Computed values

Within r²SCAN, Ru2CoAl4 (R-3m) (+2% uniaxial strain along [11-20], other dimensions held) is found to have a wavenumber of the lowest-lying optical phonon at the Brillouin zone centre (negative if imaginary) of 99.06 cm^-1.
Within vdW-DF3-opt2, CuInSSe (I2$_1$2$_1$2$_1$, orthorhombic) (under uniaxial strain of -2.25% in the [001] direction) is found to have a wavenumber of the lowest-lying optical phonon at the Brillouin zone centre (negative if imaginary) of 55.47 cm^-1.
As$_4$BeSn$_2$Zn (I$\bar{4}$2m, tetragonal) was studied in r²SCAN, where its wavenumber of the lowest-lying optical phonon at the Brillouin zone centre (negative if imaginary) equals 74.86 cm^-1, its average lattice thermal conductivity at room temperature equals 20.16 W/m-K, its phonon thermal conductivity κ$_{ph}$ in the plane normal to c at room temperature equals 21.39 W/m-K, its lattice thermal conductivity κ$_L$ along c at room temperature equals 17.70 W/m-K and its directionally averaged lattice thermal conductivity at room temperature without isotope scattering equals 21.28 W/m-K.
InNZr$_3$ (Pmmm, orthorhombic) was studied in PBEsol, where its wavenumber of the lowest-lying optical phonon at the Brillouin zone centre (negative if imaginary) equals 93.61 cm^-1, its EPC constant λ equals 0.799 and its electron mean free path at room temperature equals 3.117 nm.
L12 CrNi$_3$ (+2% strain along [001], no Poisson relaxation) was studied in MEAM (force field), where its wavenumber of the lowest-lying optical phonon at the Brillouin zone centre (negative if imaginary) equals 180.6 cm^-1.
Within SevenNet-l3i5 (machine-learned potential), BaCaOS (P6$_3$mc, hexagonal) is found to have a wavenumber of the lowest-lying optical phonon at the Brillouin zone centre (negative if imaginary) of 41.85 cm^-1.
Within HSE06, AgBaCa$_2$ (P4/mmm, tetragonal) is found to have a wavenumber of the lowest-lying optical phonon at the Brillouin zone centre (negative if imaginary) of 41.67 cm^-1.
Within HSE06, Cu$_2$Mo$_3$ (I4/mmm, tetragonal) is found to have a wavenumber of the lowest-lying optical phonon at the Brillouin zone centre (negative if imaginary) of 129.1 cm^-1.
Br$_2$OS (P2$_1$/m, monoclinic) was studied in SevenNet-l3i5+D3(BJ) (machine-learned potential), where its wavenumber of the lowest-lying optical phonon at the Brillouin zone centre (negative if imaginary) equals 27.97 cm^-1.
Se$_3$Ta$_2$ (P2$_1$/m, monoclinic) was studied in PET-OMat-S (machine-learned potential), where its wavenumber of the lowest-lying optical phonon at the Brillouin zone centre (negative if imaginary) equals 65.56 cm^-1.
perovskite LaO$_3$Sc (under uniaxial strain of -1.2% in the [010] direction) was studied in r²SCAN, where its wavenumber of the lowest-lying optical phonon at the Brillouin zone centre (negative if imaginary) equals 91.64 cm^-1, its ε$_∞$ (isotropic average) equals 4.634 and its orientationally averaged refractive index in the long-wavelength limit equals 2.153. Experiment gives LaO3Sc (Pnma) a refractive index of 2.11 (film, ellipsometry at 400 nm).
Sc3In4Si2 (P-62m) was studied in PET-MAD-S 1.6 (machine-learned potential), where its wavenumber of the lowest-lying optical phonon at the Brillouin zone centre (negative if imaginary) equals 54.64 cm^-1.
Within PBEsol, Ag2CaPbBr6 (R3) is found to have a wavenumber of the lowest-lying optical phonon at the Brillouin zone centre (negative if imaginary) of 31.25 cm^-1, an ε$_∞$ (isotropic average) of 4.824 and an orientationally averaged refractive index in the long-wavelength limit of 2.196.
AuIn$_2$Zr (P4/mmm, tetragonal) was studied in PBEsol, where its wavenumber of the lowest-lying optical phonon at the Brillouin zone centre (negative if imaginary) equals 62.02 cm^-1.
ZnGa2GeN4 (Pmm2) was studied in r²SCAN, where its wavenumber of the lowest-lying optical phonon at the Brillouin zone centre (negative if imaginary) equals 133.7 cm^-1, its average lattice thermal conductivity at room temperature equals 62.56 W/m-K and its directionally averaged lattice thermal conductivity at room temperature without isotope scattering equals 68.09 W/m-K.
Within r²SCAN, Hg$_3$MgSeTe$_3$ (R3m, rhombohedral) (+1.6% biaxial strain in (0001), no Poisson relaxation) is found to have a wavenumber of the lowest-lying optical phonon at the Brillouin zone centre (negative if imaginary) of 16.79 cm^-1.
Within PBEsol, As$_3$In$_5$PSb (Imm2, orthorhombic) is found to have a wavenumber of the lowest-lying optical phonon at the Brillouin zone centre (negative if imaginary) of 34.78 cm^-1.
Mn$_2$O$_6$Pb (P$\bar{3}$1m, trigonal) was studied in r²SCAN (remark: not the ground state), where its wavenumber of the lowest-lying optical phonon at the Brillouin zone centre (negative if imaginary) equals 136.0 cm^-1.
Rh$_3$Ti$_2$W (P4/mmm, tetragonal) was studied in PBEsol, where its wavenumber of the lowest-lying optical phonon at the Brillouin zone centre (negative if imaginary) equals 73.44 cm^-1.
Within HSE06, Li$_3$Pb (Fm$\bar{3}$m, cubic) (under 3 GPa pressure) is found to have a wavenumber of the lowest-lying optical phonon at the Brillouin zone centre (negative if imaginary) of 227.3 cm^-1.
AuPd$_2$Zn$_3$ (P4/mmm, tetragonal) (under 5 GPa pressure) was studied in HISS, where its wavenumber of the lowest-lying optical phonon at the Brillouin zone centre (negative if imaginary) equals 68.56 cm^-1.
Within PBEsol, KZn2BO3Cl2 (R32) (+0.75% biaxial strain in the (0001) plane) is found to have a wavenumber of the lowest-lying optical phonon at the Brillouin zone centre (negative if imaginary) of 45.28 cm^-1.
Heusler Co$_2$GeMn (under 5 GPa pressure) was studied in PBEsol, where its wavenumber of the lowest-lying optical phonon at the Brillouin zone centre (negative if imaginary) equals 233.5 cm^-1.
Within PET-MAD-S 1.6 (machine-learned potential), α-NaFeO2-type HfN$_2$Sr (R$\bar{3}$m, rhombohedral) is found to have a wavenumber of the lowest-lying optical phonon at the Brillouin zone centre (negative if imaginary) of 102.7 cm^-1.